Simulation summary

r2SCAN run on Ta₂NiAl [P4mm, No. 99] finished: bulk modulus = 193 GPa
r2SCAN run on Pd₂InSn [P4/mmm, No. 123] (remark: without LO-TO splitting) finished: top optical phonon = 171 cm-1
r2SCAN run on pyrochlore gadolinium iridate finished: mean phonon frequency = 345 cm-1, Debye temperature of the mean phonon frequency = 661 K, widest phonon gap = 26 cm-1, zero point energy = 64.1 meV/atom, isochoric specific heat at 298 K = 0.262 J/(g K)
r2SCAN run on Hf₂MnSi₂ [P4/mbm, No. 127] finished: interband ε2 (3 eV) = 13, interband ε2 (5 eV) = 9.8
r²SCAN+rVV10 run on C₁₃H₁₅Cl₂NO [P2₁, No. 4] finished: energy above hull = 219 meV/atom, cohesive energy = 4.69 eV/atom, density = 1.47 g/cm³
r2SCAN run on HfMn₂Si₂ [I4/mmm, No. 139] finished: colour CIELAB (L*) = 77, colour CIELAB (a*) = -1, colour CIELAB (b*) = 6, colour CIELAB (C*) = 6
r²SCAN+rVV10 shifted to the HSE06 gap run on ordered Rb₁.₅Na₀.₅AgAs [Pm, No. 6] finished: calculated onset above band gap = 0.35 eV, onset of direct absorption at 10 per μm = 2.17 eV, direct absorption at 589 nm = 6.2 per μm, efficiency of an ideal solar cell 0.5 μm thick by direct absorption = 20.9 %
PBEsol run on InTaO4 [C2/m] finished: volume = 14.3 Å³/atom; vs expt.: InTaO4 (P2/c): volume = 11.98 Å³/atom (diffraction)
r²SCAN+rVV10 with HSE06 band edges run on α-germanium monotelluride [R3m, No. 160], Ni in an interstitial position, defect formation energy minimized over growth conditions finished: formation energy with Fermi level in mid gap = 1.27 eV
r2SCAN run on Mg2NiPt [I4/mmm] finished: states at Fermi level with spin-orbit coupling = 0.25 per eV per atom, cohesive energy with spin-orbit coupling = 3.80 eV/atom
r2SCAN run on pyrite-type GeN₂ finished: density = 6.53 g/cm³, energy above competing phases = 325 meV/atom, cohesive energy = 4.29 eV/atom
HSE06 + spin-orbit coupling run on moganite (SiO2) [C2/c], holes (remark: The holes are so heavy that they may hop rather than move in bands, which the calculation assumes) finished: Seebeck coefficient at 300 K (doping 1e+18 per cm³) = 760 μV/K, Seebeck coefficient at 300 K (doping 1e+19 per cm³) = 562 μV/K, Seebeck coefficient at 300 K (doping 1e+20 per cm³) = 366 μV/K, Seebeck coefficient at 300 K (doping 1e+21 per cm³) = 188 μV/K
r2SCAN run on Zr5TiZn4 [P4/mmm], (110) surface, 4.6 Å film finished: mean distance to the nearest neighbour = 2.798 Å, distance between the film's outermost nuclei = 2.627 Å, shortest distance between two atoms = 2.732 Å
HSE06 run on SmAuSn [P6₃mc, No. 186], free holes finished: Seebeck coefficient at 600 K (doping 1e+18 per cm³) = -18 μV/K, Seebeck coefficient at 600 K (doping 1e+19 per cm³) = -17 μV/K, Seebeck coefficient at 600 K (doping 1e+20 per cm³) = -8 μV/K
r²SCAN with HSE06 band edges run on PdCu3 on GaN(000-1) (remark: this method failed its lab check) finished: electron barrier = 1.65 eV, hole barrier = 1.50 eV
PBEsol run on Ti₃S [Cmcm, No. 63] finished: lowest optical phonon at the zone centre (negative if imaginary) = 140.2 cm⁻¹
PBE0 run on ferroelectric orthorhombic hafnium dioxide, complex of a Hf vacancy and O-site F (remark: F_O–v_Hf(+1) can rearrange into a lower defect; the host may rearrange around F_O–v_Hf(+1); the host may rearrange around F_O–v_Hf(0); F_O–v_Hf can rearrange into a lower defect) finished: transition level above valence band (+1/0) = 1.54 eV
rev-vdW-DF2 run on Ti4SnS10 [C2/m], +1.2% biaxial strain in the (001) plane finished: volume = 20.2 Å³/atom
r2SCAN run on La₃YNi₄ [Pmm2, No. 25] finished: resistivity times mean free path along worst axis = 28.5 ×10⁻¹⁶ Ω m²
r2SCAN run on MnIr₃Zn₂ [Cmmm, No. 65] (remark: metallic, and in good metals electrons carry most of the heat) finished: bulk over shear modulus = 2.24, longitudinal sound speed = 4.88 km/s, transverse sound speed = 2.58 km/s, mean sound speed = 2.89 km/s, Debye temperature = 360 K, minimum lattice thermal conductivity = 0.98 W/(m K)
r2SCAN run on Sc₃IrGa₃Si₂ [P-62m, No. 189] finished: absorption of a small sphere in water (400 to 700 nm) = 9.0 μm²/μm³, absorption of a small sphere in water (700 to 1350 nm) = 3.7 μm²/μm³
r2SCAN run on barium chlorate [Fdd2, No. 43] finished: electron Frohlich coupling = 9.34, hole Frohlich coupling = 16.2, mean longitudinal polar phonon = 31 meV
r2SCAN run on HfTaCAs [P-6m2, No. 187] finished: states at Fermi level with spin-orbit coupling = 0.13 per eV per atom
r²SCAN+rVV10 run on C13H12O4 [P21] finished: energy above hull = 225 meV/atom, cohesive energy = 5.08 eV/atom, density = 1.51 g/cm³